First-principles data

Calculations on Sc10O6Se9 [C2/m] with r²SCAN+rVV10 yield a volume per atom of 18 Å^3/atom. Calculations on tetragonal SrRu$_2$SiP [#107] with mBEEF yield a volume per atom of 18 Å^3/atom. Calculations on cubic PdIr$_5$S$_8$ [#216] with DFT-r2SCAN yield a volume per atom of 17 Å^3/atom. Calculations on LiIrTe2 [P-3m1] with BEEF-vdW yield a volume per atom of 22 Å^3/atom. With DFT-PBEsol, we obtain for hexagonal ScHf$_2$O$_6$ [#189] a volume per atom of 10 Å^3/atom. With DFT-PBEsol, we obtain for 1T-ZrSe$_2$ a volume per atom of 25 Å^3/atom. Calculations on orthorhombic HfZr$_2$AlN [#63] with DFT-PBEsol yield a volume per atom of 17 Å^3/atom. With rev-vdW-DF2, we obtain for rhombohedral Ga$_2$S$_2$Te [#166] ((0001)-plane biaxial strain: -1%) a volume per atom of 21 Å^3/atom. Calculations on orthorhombic K$_2$Ag$_2$GeS$_4$ [#70] with DFT-r2SCAN yield a volume per atom of 25 Å^3/atom. Measurements on K2Ag2GeS4 (C2/c) find a volume of 24.66 Å³/atom (diffraction). Calculations on orthorhombic CdZn$_3$Se$_3$Te [#25] (under uniaxial strain of -1.2% in the [010] direction) with PET-OMat-S (machine-learned potential) yield a volume per atom of 26 Å^3/atom. With r²SCAN+rVV10, we obtain for monoclinic TlCo$_3$S$_5$ [#11] a volume per atom of 17 Å^3/atom. With DFT-r2SCAN, we obtain for rhombohedral In$_2$Al$_3$N$_4$Sb [#160] a volume per atom of 16 Å^3/atom. With r²SCAN+rVV10, we obtain for orthorhombic SrB$_2$O$_4$ [#60] a volume per atom of 12 Å^3/atom. In experiments on it, the volume is 12.26 Å³/atom (293 K, diffraction). With DFT-r2SCAN, we obtain for triclinic MgGaAlSeSTe$_2$ [#1] ((010)-plane biaxial strain: +0.5%) a volume per atom of 28 Å^3/atom. With optB86b-vdW, we obtain for rhombohedral BS [#160] a volume per atom of 14 Å^3/atom. With DFT (LDA), we obtain for rhombohedral Ga$_4$BP$_5$ [#160] a volume per atom of 18 Å^3/atom. With DFT-r2SCAN, we obtain for orthorhombic FeHf$_2$ZrN$_5$ [#36] a volume per atom of 12 Å^3/atom. With DFT-r2SCAN, we obtain for tetragonal BaCrO$_4$ [#88] (external pressure of 10 GPa) a volume per atom of 14 Å^3/atom. In the lab, BaCrO4 (Pnma) at ambient pressure shows a volume of 15.38 Å³/atom (diffraction). Calculations on monoclinic C$_{15}$H$_{22}$O [#4] with r²SCAN+rVV10 yield a volume per atom of 8 Å^3/atom. With BEEF-vdW, we obtain for tetragonal TaNi$_3$ ((001)-plane biaxial strain: -1.2%) a volume per atom of 12 Å^3/atom. As measured, unstrained TaNi3 (I4/mmm) has a volume of 12.26 Å³/atom (diffraction). With r²SCAN+rVV10, we obtain for monoclinic K$_2$ZrSe$_2$S [#15] a volume per atom of 31 Å^3/atom. Calculations on triclinic MgNbO$_3$ [#2] (spin-restricted) with DFT-r2SCAN yield a volume per atom of 11 Å^3/atom. Calculations on trigonal CsBaSbBr$_6$ [#149] with DFT-r2SCAN yield a volume per atom of 47 Å^3/atom. Calculations on Cs2Rb3KTa2O8 [R3] with PBE0 yield a volume per atom of 24 Å^3/atom.